ZnIn2SeS3 [P1]; r²SCAN+rVV10 shifted to the HSE06 gap; refractive index at long wavelengths: 2.43; electronic permittivity: 5.90; refractive index at 589 nm: 2.61; birefringence at long wavelengths: 0.033; birefringence at 589 nm: 0.057; onset of direct absorption at 1 per μm: 2.47 eV
Ra2PtAmO6 [Fm-3m]; r2SCAN; cohesive energy: 5.14 eV/atom; density: 10.71 g/cm³
Y3CBiN [P-3m1]; r2SCAN; field gradient Vzz (C): 0.77 ×10²¹ V/m²; field gradient's asymmetry (C): 0.00; field gradient Vzz (Bi): -84.2 ×10²¹ V/m²; field gradient's asymmetry (Bi): 0.00; quadrupole coupling size (Bi): 860 MHz; highest NQR line (Bi): 143 MHz
baddeleyite (zirconium oxide); HSE06 (remark: doubtful); mean electron mass: 1.56 m_e
ordered RuGe0.5Si0.5 [P4/mmm]; r2SCAN; energy of formation: -0.4 eV/atom
MgCu4Bi [F-43m]; r2SCAN; states at the Fermi level: 0.27 per eV per atom
TaNb2Se5 [Cm]; r²SCAN+rVV10; volume: 20 Å³/atom
Ba7Sb4O [C2/m]; r²SCAN+rVV10 shifted to the HSE06 gap; refractive index at long wavelengths: 2.71; electronic permittivity: 7.33; refractive index at 589 nm: 3.24; birefringence at long wavelengths: 0.035; birefringence at 589 nm: 0.239; onset of direct absorption at 1 per μm: 1.72 eV
Ca4PrTb3Al4Te16 [P-1]; r²SCAN+rVV10 (remark: 4f moments left out); net moment: 0.0 μB/atom
monazite-type calcium sulphate; HSE06; calculated least direct gap: 8.32 eV
Ni2HfSnO6 [R3], at 300 K; r²SCAN+U; lattice thermal conductivity within one 100 nm grain (a): 6.2 W/(m K); lattice thermal conductivity within one 100 nm grain (b): 6.2 W/(m K); lattice thermal conductivity within one 100 nm grain (c): 6.6 W/(m K)
ScZr2Ga2 [P4/mbm]; r2SCAN; states at the Fermi level per eV per atom of its element (Sc 3d): 1.33; states at the Fermi level per eV per atom of its element (Zr 4d): 1.03; states at the Fermi level per eV per atom of its element (Ga 4s): 0.005; states at the Fermi level per eV per atom of its element (Ga 4p): 0.15
BaNiRhP2 [I-4m2]; MACE-MPA-0 (machine-learned potential); elastic constant C44: 32.72 GPa; Poisson's ratio (Hill average): 0.285; longitudinal speed of sound in a polycrystal: 4.313 km/s; transverse speed of sound in a polycrystal: 2.366 km/s; elastic Debye temperature: 291.0 K
YZrPt [Pnma]; r2SCAN; unscreened plasma energy of free electrons: 2.70 eV; least unscreened plasma energy over polarisations: 2.35 eV; lowest plasmon: 13.55 eV; sunlight absorbed by an opaque piece: 49 %; daylight through a 10 nm film: 30 %; width of hyperbolic range: 0.00 eV
C30H36B2O4 [P-1]; r²SCAN+rVV10; electron mass (at 20° from a): 5.9 m_e; electron mass (along [1−10]): 16 m_e
CaCu2O3 [Pmmn], neutral v_Ca defect, Ca-rich; r2SCAN; defect formation energy: 7.6 eV
cubic Fe3O4(100)/rhombohedral NaYS2(10-14) Schottky contact; r²SCAN+rVV10 with HSE06 band edges (remark: this method failed a lab check: a barrier's change between two metals on one substrate); electron barrier: 1.11 eV; hole barrier: 2.07 eV
TiSi2(010) (Cmcm)/chalcopyrite AgInTe2(110) interface; r²SCAN+rVV10 (remark: this method failed a lab check: work of separation); work of separation: 1.36 J/m²
K2NaLiS2 [Ibam]; r²SCAN shifted to the HSE06 gap; refractive index at long wavelengths: 1.86; electronic permittivity: 3.45; refractive index at 589 nm: 1.92; birefringence at long wavelengths: 0.020; birefringence at 589 nm: 0.024; Abbe number: 19
Ca2FeWO6 [Fm-3m]; PBEsol; net moment: 0.4 μB/atom
C8H2Cl2O4Zn [P2_1/c]; r²SCAN+rVV10; hole mass (along c): 3.1 m_e; hole mass (along b): 4.0 m_e
IrTe6Cl3 [R-3c]; derived from AMSET without the carriers' screening of phonons (r²SCAN's bands fitted to HSE06's, with spin-orbit coupling), and from the phonons' Boltzmann equation (r²SCAN+rVV10); peak figure of merit with holes at 600 K for the lattice scaled from 300 K: 0.228
CuCNH2S2 [P2_12_12_1]; r2SCAN; hole mass (along c): 2.2 m_e; hole mass (along a): 2.5 m_e; hole mass (along b): 3.6 m_e
B8 beryllium selenide; r2SCAN; bulk modulus: 92 GPa; vs measured: BeSe (zinc blende (B3), F-43m): bulk modulus 92.2 GPa (powder, 300 K)